Q: What does r2SCAN+rVV10 give for Cs2CaYbBi2 [P-4m2, no. 115]?
A: The band centre from the valence band top (filled shells, Bi 6s) is -10.71 eV, the electrons per atom (filled shells, Bi 6p) is 4.5 and the band centre from the valence band top (filled shells, Bi 6p) is -2.10 eV.

Q: What does r2SCAN give for YGaAs2 [Pna21, no. 33]?
A: The shear modulus is 36 GPa and the Young's modulus is 90 GPa.

Task: estimate the r2SCAN + SOC result for electrons in GaSiO3 [P-31m].
Answer: Seebeck coefficient at 600 K (doping 1e+18 per cm³) -480 μV/K, Seebeck coefficient at 600 K (doping 1e+19 per cm³) -286 μV/K, Seebeck coefficient at 600 K (doping 1e+20 per cm³) -129 μV/K and Seebeck coefficient at 600 K (doping 1e+21 per cm³) -96 μV/K

Q: What does r2SCAN+U give for Li4AlCr3O8 [P2/m]?
A: The energy above hull is 2 meV/atom and the density is 4.11 g/cm³.

Q: What does r2SCAN give for Zr15N16 [P-1]?
A: The elastic constant (C24) is -0.2 GPa, the elastic constant (C25) is 1.9 GPa, the elastic constant (C26) is 33.2 GPa, the elastic constant (C34) is 12.7 GPa, the elastic constant (C35) is -27.4 GPa and the elastic constant (C36) is -12.5 GPa.

Task: estimate the OFR2 result for MoPt2Au2 [P-3m1, no. 164].
Answer: calculated band gap 0.00 eV

Q: What does r2SCAN+U give for nickel pyrovanadate [P21/c, no. 14]?
A: The volume is 11.4 Å³ per atom.
In experiments on it, the volume is 11.33 Å³/atom (diffraction).

Q: What does r2SCAN give for Y4Ru3Ag [P4/mmm, no. 123]?
A: The plasma frequency is 4.67 eV, the rms Fermi velocity is 6.13 ×10⁵ m/s, the resistivity times mean free path is 14.5 ×10⁻¹⁶ Ω m², the lowest plasma frequency is 4.22 eV, the highest plasma frequency is 5.45 eV and the resistivity times mean free path along best axis is 11.1 ×10⁻¹⁶ Ω m².

Task: estimate the r2SCAN+rVV10 result for C64N14Si22 glass (ρ = 2.626 g/cm³) (remark: a learned potential made the glass; this method failed its lab check; its conductivities tend to be low).
Answer: Allen-Feldman thermal conductivity (600 K) 1.80 W/(m K)

Task: estimate the r2SCAN result for YSc3O6 [Ia-3, no. 206].
Answer: mean linear thermal expansion at 300 K 7.1 ppm/K, mean linear thermal expansion from 300 to 1000 K 8.5 ppm/K, fully quasi harmonic thermal expansion at 300 K 7.3 ppm/K, mean Gruneisen parameter at 300 K 1.43, thermal pressure at 300 K 3.6 MPa/K and zero point swelling 0.73 % of volume

Task: estimate the r2SCAN+SOC result for TaNbVN3 [P-6, no. 174].
Answer: density of states within about 0.2 eV of the Fermi level 0.227 states/eV per atom

Task: estimate the r2SCAN+rVV10 result for C28H32NiP2S2 [P-1].
Answer: energy of formation -0.06 eV per atom

Q: What does r2SCAN give for SrScIrO6 [P312, no. 149]?
A: The calculated band gap with spin-orbit coupling is 0.00 eV.

Q: What does AM05 give for SrCaO2 [P4/mmm]?
A: The highest zone-centre vibration of the computed cell is 374.2 cm⁻¹ and the energy of mixing from SrO and CaO in the Fm-3m structure is 52.38 meV/atom.

Q: What does r2SCAN give for NiAg2Zn5 [I4/mmm, no. 139]?
A: The calculated band gap is 0.00 eV.

Task: estimate the r2SCAN result for ordered Hf1.5Zr0.5C [R-3m, no. 166].
Answer: energy of formation -0.73 eV per atom